Crystal & Symmetry & System & Method & Remark & net magnetic moment μ [μ_B/atom] & measured \\
\hline
tetragonal CeCoAs$_{2}$ & P4/nmm, #129 & with the lattice vectors of CePdAs$_{2}$ & DFT-PBEsol & - & 0.14 & - \\
monoclinic Zr$_{2}$TiSe$_{4}$ & C2/m, #12 & - & DFT-r2SCAN & - & 0.00 & - \\
rhombohedral Mg$_{3}$NpO$_{6}$ & R-3, #148 & - & r2SCAN+U & - & 0.00 & - \\
Lu$_{2}$MnS$_{4}$ thiospinel & - & - & DFT-r2SCAN & - & 0.00 & - \\
orthorhombic SrPoO$_{3}$ & Imma, #74 & - & vdW-DF-cx & - & 0.00 & - \\
tetragonal MgCrIn$_{5}$ & P4/mmm, #123 & - & DFT-r2SCAN & - & 0.54 & - \\
orthorhombic InAl$_{3}$Sb$_{4}$ & Pmn2$_{1}$, #31 & - & HSE06+D3 & - & 0.00 & - \\
tetragonal MgNiPdF$_{6}$ & P4$_{2}$nm, #102 & - & r2SCAN+U & - & 0.00 & - \\
Sr4IrRuO8 & Cmmm & - & DFT-PBEsol & - & 0.12 & - \\
cubic Li$_{3}$Cu$_{12}$Si$_{4}$ & I-43d, #220 & - & DFT-r2SCAN & - & 0.00 & - \\
monoclinic In$_{3}$AlN$_{4}$ & Cm, #8 & - & DFT-r2SCAN & - & 0.00 & - \\
BaIrSnO6 & P312 & - & DFT-PBEsol & - & 0.30 & - \\
orthorhombic Sr$_{3}$Fe$_{2}$O$_{5}$ & Immm, #71 & - & DFT-r2SCAN & - & 0.00 & - \\
Co9FeO20 & P-1 & - & r2SCAN+U+rVV10 & - & 0.00 & - \\
VFeCoGe & P4mm & - & TM & - & 0.52 & VFeCoGe (alloy, Im-3m): saturation moment per atom 0.4481 μB (100 K, magnetization isotherm to 3 T) \\
rhombohedral Cs$_{3}$As$_{4}$P$_{3}$ & R3, #146 & - & r2SCAN+rVV10 & - & 0.00 & - \\
InNp2Cl8 & C2/m & - & r2SCAN+rVV10 & - & 0.64 & - \\
RbPbIO6 & P6322 & - & r2SCANh & - & 0.00 & - \\
monoclinic PuO$_{2}$(IO$_{3}$)$_{2}$ & P2$_{1}$/c, #14 & - & r2SCAN+rVV10 & - & 0.18 & - \\
monoclinic Ba$_{4}$Fe$_{3}$Se$_{10}$ & P2$_{1}$/c, #14 & - & r2SCAN+rVV10 & - & 0.00 & - \\
monoclinic manganese(II) hydrogen sulfate & P2$_{1}$/c, #14 & - & r2SCAN+U & - & 0.00 & - \\
triclinic Cs$_{6}$Fe$_{3}$Br$_{14}$ & P1, #1 & - & r2SCAN+U+rVV10 & - & 0.17 & - \\
hexagonal TaMoSe$_{2}$S$_{2}$ & P-6m2, #187 & - & r2SCAN+rVV10 & - & 0.09 & - \\
triclinic NaCaTiTaO$_{6}$ & P-1, #2 & - & DFT-r2SCAN & - & 0.00 & - \\
FeI2 & P-3m1 & - & B3LYP & it relaxed far from the starting structure; in its own antiferromagnetic order & 0.00 & - \\
GdOsB2 & Pnma & - & DFT-r2SCAN & - & 1.72 & - \\
cubic SrCu$_{3}$Ge$_{4}$O$_{12}$ & Im-3, #204 & - & DFT-r2SCAN & - & 0.15 & - \\
orthorhombic Lu$_{5}$Pt$_{4}$ & Pnma, #62 & - & DFT-r2SCAN & - & 0.00 & - \\
beta-sodium diuranate & - & - & r2SCAN+rVV10 & - & 0.00 & - \\
rhombohedral Na$_{4}$CePu$_{3}$S$_{8}$ & R-3m, #166 & - & DFT-r2SCAN & - & 1.00 & - \\
monoclinic FePdSe$_{4}$ & C2/m, #12 & parallel spin configuration & r2SCAN+rVV10 & - & 0.38 & - \\
rhombohedral Li$_{4}$Pa$_{3}$PuSe$_{8}$ & R-3m, #166 & - & DFT-r2SCAN & - & 0.00 & - \\